DFT results

monoclinic MnSiO3 (No. 15); HSE06 with independent particles, at long wavelengths; long-wavelength birefringence in the independent-particle approximation with HSE06 bands 0.026; n(0) (HSE06, IPA) 1.69 [expt.: MnSiO3 (rhodonite, P-1): size of the birefringence 0.014 (at 589 nm), refractive index 1.72 (single crystal, at 589 nm, mean of the principal indices)]
orthorhombic ordered Fe2Sb0.5As0.5 (No. 74); PET-OMat-S (machine-learned potential); lowest zone-centre optic mode frequency (negative when imaginary) 76.47 1/cm
cubic Ni2Sc2O7 (No. 227), point defect C_O, 48f site at (0.34, 0.12, 0.12), in equilibrium with the host's decomposition products; r²SCAN with HSE06 band edges (remark: further charges may be stable); formation energy with the Fermi level at midgap 4.98 eV
Ti3NiAl2O (Fd-3m); r2SCAN; unscreened plasma frequency 1.77 eV; RMS Fermi velocity 1.72 ×10⁵ m/s; electrical resistivity times electron MFP 28.9 ×10⁻¹⁶ Ω m²
trigonal ordered Cs0.5RbK0.5TeO3 (No. 150); r²SCAN shifted to the HSE06 gap; ordinary refractive index at 589 nm 1.77; refractive index for 589 nm light polarised parallel to the c-axis 1.68
rhombohedral Mg2CoF6 (No. 146), at 300 kelvin; r²SCAN+U; percentage ratio of third-order to harmonic forces under classical thermal sampling 20; four-phonon scattering as a percentage of all scattering of heat-carrying phonons 5; percentage contribution of tunneling to thermal conductivity 6
monoclinic CsKTiSeS2 (No. 12); HSE06; calculated minimum direct energy gap 2.24 eV; calculated energy gap including spin-orbit interaction 2.23 eV
RbHfSe2F (P21/m); r²SCAN+rVV10 shifted to the HSE06 gap; calculated absorption onset relative to the band gap 0.36 eV; direct-transition absorption onset at α = 10 × 10⁴ cm⁻¹ 2.57 eV; coefficient of direct absorption for 589 nm light 0.00 per μm; limiting efficiency of a 0.5-micrometre-thick solar cell based on the direct absorption spectrum 11.0 %
rhombohedral YAlO3 (No. 167), neutral point defect Al_Y, 40-atom cell, chemical potentials of the pure elements; PET-OMat-S (machine-learned potential); formation energy 3.23 eV
hexagonal Sr5O(AsO4)3 (No. 176); r2SCAN; bulk modulus B0 74 GPa
monoclinic Ra2TcF8 (No. 12); r2SCAN; hole effective mass at 2 degrees from the crystallographic c direction 13 m_e
ringwoodite (Mg2SiO4); r2SCAN; cell volume per atom 9.3 Å³/atom [expt.: volume 9.36 Å³/atom (diffraction)]
monoclinic CaSb10O10S6 (No. 15); r2SCAN; elastic tensor component C44 18.3 GPa; elastic tensor component C55 13.7 GPa; elastic tensor component C66 12.2 GPa; elastic tensor component C15 6.7 GPa; elastic tensor component C25 -1.3 GPa; elastic tensor component C35 -3.1 GPa
orthorhombic ZnBeSe2 (No. 33), conduction electrons; r²SCAN with spin–orbit coupling; maximum S²σ/τ at 300 K for abs(S) ≥ 100 μV/K 20 ×10¹⁰ W/(m K² s)
orthorhombic ordered ZnTe0.8S0.2 (No. 44); r²SCAN+rVV10; density-of-states mass of conduction electrons 0.15 m_e; conduction band effective density of states Nc at 300 K 1.4e+18 per cm³; energy separation to the next conduction band 1.05 eV; effective hole mass 0.37 m_e; DOS effective mass m*_DOS (holes) 0.91 m_e; 300 K effective density of valence-band states NV 2.2e+19 per cm³
monoclinic Y2Sc3Sb2 (No. 12); r²SCAN+rVV10; d ln M/d ln V 1.14; K 69.2 GPa
tetragonal Sr2ZnMoO6 (No. 87), point defect V_Mo, at the defect's most favorable μ limit; r²SCAN with HSE06 band edges; charge-state +4 formation energy (EF at the VB maximum) 0.51 eV; charge-state +3 formation energy (EF at the VB maximum) 1.35 eV; charge-state +1 formation energy (EF at the VB maximum) 4.80 eV; charge-state -1 formation energy (EF at the VB maximum) 8.83 eV; charge-state -2 formation energy (EF at the VB maximum) 10.70 eV; charge-state -3 formation energy (EF at the VB maximum) 13.20 eV
rhombohedral Tl2BiU3O12 (No. 166); r2SCAN; μ0M 0.032 T
orthorhombic FeCoNi2 (No. 44), same cell size and shape as RuCoNi2; PBEsol; magnetic moment per atom 1.40 Bohr magnetons per atom
Rb3LaF7 (Cm); r2SCAN; average QTAIM charge of Rb 0.91 e; average QTAIM charge of La 2.33 e; average QTAIM charge of F -0.72 e
SiO2 (I-42d), Si 2p core level, reference: silicon, in space group 227; r2SCAN; binding energy EB (E_VBM = 0) 99.93 eV; XPS binding energy shift 1.14 eV; initial-state component of the XPS chemical shift -1.75 eV; final-state relaxation component of ΔBE 2.89 eV
amorphous SiO2/largely crystalline HfO2 with an oxide layer of Ti; r²SCAN with HSE06's opening (remark: a learned potential made the glass); calculated band gap of the slab 4.282 eV
I-42m Cu2CdSiTe4(001) on Fm-3m NiO(100); r²SCAN+rVV10 with HSE06 band edges; valence band lineup (Cu2CdSiTe4 measured from NiO) 1.70 eV; conduction band lineup (Cu2CdSiTe4 measured from NiO) -1.79 eV
FeTaO4 (P21/c); r²SCAN+U; bulk modulus B0 219 GPa